DFT results

When VZrC2 (space group P-6m2, no. 187) is calculated with PET-OMat-S (machine-learned potential), the lowest zone-centre optic mode frequency (negative when imaginary) is 226.4 cm^-1.
When MgZnSSe (space group P3m1, no. 156) (at 6 GPa) is calculated with DFT-PBEsol, the lowest zone-centre optic mode frequency (negative when imaginary) is 40.10 cm^-1, the isotropic average of the lattice thermal conductivity tensor at room temperature is 6.240 W/(m·K), the lattice thermal conductivity perpendicular to the c axis at room temperature is 6.672 W/(m·K), the c-axis lattice thermal conductivity at room temperature is 5.377 W/(m·K) and the orientation-averaged phonon thermal conductivity at room temperature for isotopically pure material is 6.443 W/(m·K).
We ran DFT-PBEsol on In2AlN3 (space group P-3m1, no. 164) and found that its lowest zone-centre optic mode frequency (negative when imaginary) is 112.6 cm^-1, its isotropic average of the lattice thermal conductivity tensor at room temperature is 7.541 W/(m·K), its lattice thermal conductivity perpendicular to the c axis at room temperature is 7.402 W/(m·K), its c-axis lattice thermal conductivity at room temperature is 7.821 W/(m·K) and its orientation-averaged phonon thermal conductivity at room temperature for isotopically pure material is 7.546 W/(m·K).
We ran PW91 on ordered Zr0.25Hf0.75N (space group Pm-3m, no. 221) and found that its lowest zone-centre optic mode frequency (negative when imaginary) is 142.6 cm^-1.
When Ti2Cd (space group I4/mmm, no. 139) (+0.8% biaxial strain in the (001) plane) is calculated with MACE-MPA-0 (machine-learned potential), the lowest zone-centre optic mode frequency (negative when imaginary) is 108.0 cm^-1.
We ran DFT-PBEsol on Al3P2Sb (space group I-4m2, no. 119) (+0.8% biaxial strain in the (001) plane) and found that its lowest zone-centre optic mode frequency (negative when imaginary) is 78.68 cm^-1, its isotropic average of the lattice thermal conductivity tensor at room temperature is 25.14 W/(m·K), its lattice thermal conductivity perpendicular to the c axis at room temperature is 30.77 W/(m·K) and its orientation-averaged phonon thermal conductivity at room temperature for isotopically pure material is 25.45 W/(m·K).
When rock-salt scandium mononitride (space group Fm-3m, no. 225) (+0.75% biaxial strain in the (001) plane) is calculated with SevenNet-l3i5 (machine-learned potential), the lowest zone-centre optic mode frequency (negative when imaginary) is 290.1 cm^-1.
We ran PET-MAD-S 1.6 (machine-learned potential) on AlB2-type niobium diboride (space group P6/mmm, no. 191) and found that its lowest zone-centre optic mode frequency (negative when imaginary) is 404.4 cm^-1.
When YGa2 (space group P6/mmm, no. 191) (-2.25% biaxial strain in the (11-20) plane, other dimensions held) is calculated with DFT-PBEsol, the lowest zone-centre optic mode frequency (negative when imaginary) is 42.03 cm^-1.
We ran DFT-r2SCAN on RuCuTi2 (space group P4/mmm, no. 123) (on the lattice of RuCuAl2) and found that its lowest zone-centre optic mode frequency (negative when imaginary) is 173.6 cm^-1, its phonon-induced electrical resistivity parallel to the basal plane at room temperature is 48.89 uOhm cm, its c-axis electron-phonon resistivity at room temperature is 27.88 uOhm cm, its λ is 0.903 and its 300 K electron mean free path is 3.429 nm.
We ran DFT-PBEsol on a 2D sheet of CuSnO2 and found that its lowest zone-centre optic mode frequency (negative when imaginary) is 152.8 cm^-1.
When NaCl-type barium sulphide (+0.75% biaxial strain in the (111) plane) is calculated with DFT-PBEsol, the lowest zone-centre optic mode frequency (negative when imaginary) is 143.1 cm^-1, the isotropic average of the lattice thermal conductivity tensor at room temperature is 7.122 W/(m·K), the lattice thermal conductivity perpendicular to the c axis at room temperature is 7.096 W/(m·K), the c-axis lattice thermal conductivity at room temperature is 7.172 W/(m·K) and the orientation-averaged phonon thermal conductivity at room temperature for isotopically pure material is 7.156 W/(m·K).
We ran Stillinger-Weber (force field) on wurtzite ZnS (space group P63mc) and found that its lowest zone-centre optic mode frequency (negative when imaginary) is 84.96 cm^-1.
When kotulskite (palladium monotelluride) (at 2 GPa) is calculated with DFT-PBEsol, the lowest zone-centre optic mode frequency (negative when imaginary) is 82.11 cm^-1, the phonon-induced electrical resistivity parallel to the basal plane at room temperature is 24.41 uOhm cm, the c-axis electron-phonon resistivity at room temperature is 16.08 uOhm cm and the 300 K electron mean free path is 5.774 nm. Measurements on PdTe (NiAs-type hexagonal, P63/mmc) at ambient pressure find a resistivity of 61.7 μΩ cm (single crystal, 300 K, four-probe resistivity).
When cubic lutetium dihydride is calculated with PET-MAD-S 1.6 (machine-learned potential), the lowest zone-centre optic mode frequency (negative when imaginary) is 1086 cm^-1.
When rhombohedral sodium azide is calculated with DFT-PBEsol, the lowest zone-centre optic mode frequency (negative when imaginary) is 126.7 cm^-1, the ⟨ε∞⟩ is 2.347, the mean long-wavelength refractive index is 1.532 and the optical birefringence (extraordinary minus ordinary) is 0.429. Experiment gives it an electronic permittivity of 2.2, a refractive index of 1.52 (along c) and a size of the birefringence of 0.36 (at 589 nm).